DFT results

formula  symmetry  system  theory  remark  result  observed
Cs2HgTe2  I4/mmm  no spin  DFT (PBE)  -  calculated density 4.05 g cm⁻³; crystal binding energy relative to isolated atoms 2.09 eV per atom  -
Mg$_2$FeBr$_6$  Fm-3m, cubic  -  r2SCAN meta-GGA  -  calculated density 3.995 g cm⁻³; average nearest-neighbor distance 2.714 Å; unit-cell parameter a 9.902 Å; avg. 1NN shell distance (Br site) 2.489 Å  -
CuMnP$_2$S$_6$  C2, monoclinic  -  r²SCAN+rVV10  -  electron effective mass m* 1.61 m0  -
rock salt zirconium mononitride  Fm-3m, cubic  -  DFT (PBE)  -  N(E) within ~0.2 eV of E$_F$ 0.337 states/eV per atom; average electron speed at the Fermi level 10.10 10⁵ m/s; isotropically averaged Drude plasma energy 8.715 eV; bulk resistivity × MFP, directional mean 6.683 10⁻¹⁶ Ω m²  ZrN (Fm-3m): plasma energy = 7.35 eV (film, 295 K, Drude-Lorentz fit to published optical spectra)
LiMgHg  I4mm, tetragonal  -  r2SCAN meta-GGA  -  solar absorptivity of a planar surface 24 %; plasmonic figure of merit −ε′/ε″ at 800 nm 0.88; reflectivity R(λ = 800 nm) 74 %; visible light transmittance of a film 10 nm thick 23 %; polarization contrast in reflectance at 800 nm 12 points; median-to-maximum ratio of the plasma frequencies along the three principal axes 1  -
lead titanium oxide (PbTiO$_3$)  P4mm, tetragonal  at 4 GPa  DFT (PBEsol)  -  orientationally averaged effective hole mass (harmonic average) 0.433 m0; shear modulus (VRH average) 70.85 GPa; VRH-averaged elastic modulus E 182.7 GPa; elastic stiffness constant C$_{11}$ 308.6 GPa; elastic stiffness constant C$_{12}$ 126.8 GPa  PbTiO3 (P4mm) at ambient pressure: Young's modulus = 81 GPa (298 K); PbTiO3 (perovskite, P4mm) at ambient pressure: C12 = 97 GPa (300 K, Brillouin scattering); PbTiO3 (tetragonal, P4mm) at ambient pressure: C11 = 237 GPa
rock salt potassium hydride  -  -  DFT-LDA  -  electron effective mass m* 0.48 m0  -
elemental silicon (Si)  -  -  PET-OMAD-S (machine-learned potential)  -  shear modulus (VRH average) 50.73 GPa; VRH-averaged elastic modulus E 127.6 GPa; elastic stiffness constant C$_{11}$ 137.4 GPa; elastic stiffness constant C$_{12}$ 63.01 GPa; elastic stiffness constant C$_{44}$ 62.44 GPa; highest Γ-point phonon frequency of the simulation cell 506.0 cm⁻¹  shear modulus = 64.1 GPa, Young's modulus = 161 GPa (polycrystal, approximate value), C11 = 165.8 GPa (diamond cubic, single crystal, 298 K, p-type, 410 ohm cm), C12 = 64 GPa (cubic, single crystal, 298 K, adiabatic), C44 = 79.62 GPa (cubic, single crystal, 298 K)
Sn$_2$PbS$_3$(10-10)  P-3m1, trigonal  7.2 Å film  DFT (PBEsol)  doubtful: it includes the strain energy of another functional's geometry  surface energy γ 0.49 J/m²  -
L21 Pd$_2$MnAl  -  -  r2SCAN meta-GGA  the magnetic order is undecided  magnetic moment per atom 1.09 μB/atom  -
RbRuO3  R-3  -  r2SCAN meta-GGA  -  calculated density 4.96 g cm⁻³; energy above the convex hull of competing phases 32 meV atom⁻¹; crystal binding energy relative to isolated atoms 4.47 eV per atom  -
stillwellite-type lead borophosphate  -  -  r2SCAN meta-GGA  -  volume per atom 11.9 Å^3/atom  volume = 11.55 Å³/atom (diffraction)
KRuN  P4/nmm  -  r²SCAN+rVV10  -  calculated density 3.95 g cm⁻³; crystal binding energy relative to isolated atoms 3.99 eV per atom; total DOS at the Fermi energy 0.369 per eV per atom  -
BaGeF$_4$  C2/m, monoclinic  -  r²SCAN+rVV10  -  calculated density 4.90 g cm⁻³; energy above the convex hull of competing phases 44 meV atom⁻¹; crystal binding energy relative to isolated atoms 4.93 eV per atom  -
KFeS2  I-4m2  -  DFT (PBE)  -  maximum local magnetic moment 3.00 μ_B; magnetization 0.00 T; FM stabilisation energy against the most favourable competing order -493 meV per magnetic atom  KFeS2 (phase not stated): ordered moment = 2.37 μB (single crystal, for Fe, 77 K, neutron diffraction)
B$_2$NP  P-3m1, trigonal  at 3 GPa  rVV10  -  volume per atom 10.4 Å^3/atom  -
LaY2Ge  Cmcm  -  r2SCAN meta-GGA  -  volume per atom 30.2 Å^3/atom  -
AlBP$_2$  P3m1, trigonal  -3% uniaxial strain along [1-100]  DFT-LDA  -  energy relative to the unstrained structure 8.805 meV atom⁻¹; uniaxial stress σ (positive in tension) -5.939 GPa  -
Hf$_5$GaSn$_3$  P6$_3$/mcm, hexagonal  -  DFT (PBEsol)  -  mean linear thermal expansion coefficient at 300 K (full QHA, PBEsol) 9.4 ppm/K; proportion of the expansion from γ > 0 modes offset by γ < 0 modes at 300 K in PBEsol 0.0 %  -
BeCo2O4  P63mc  -  HSE06 hybrid DFT  -  computed E$_g$ 3.89 eV  -
RbRuHgAs  P4/nmm, tetragonal  -  DFT (PBEsol)  -  magnetic moment per atom 0.00 μB/atom  -
SiNBr  Pca2$_1$, orthorhombic  -  HSE06 hybrid DFT  -  computed minimum direct band gap 5.68 eV  -
GaSbBr$_6$  -  nanosheet, +1.5% biaxial strain in its plane  HSE06@PBE  -  E$_{vac}$ − E$_{VBM}$ 7.28 eV  -
rock salt lanthanum monophosphide  -  at 4 GPa  MACE-MPA-0 (machine-learned potential)  -  volume per atom 26.4 Å^3/atom  LaP (Fm-3m) at ambient pressure: volume = 27.34 Å³/atom (diffraction)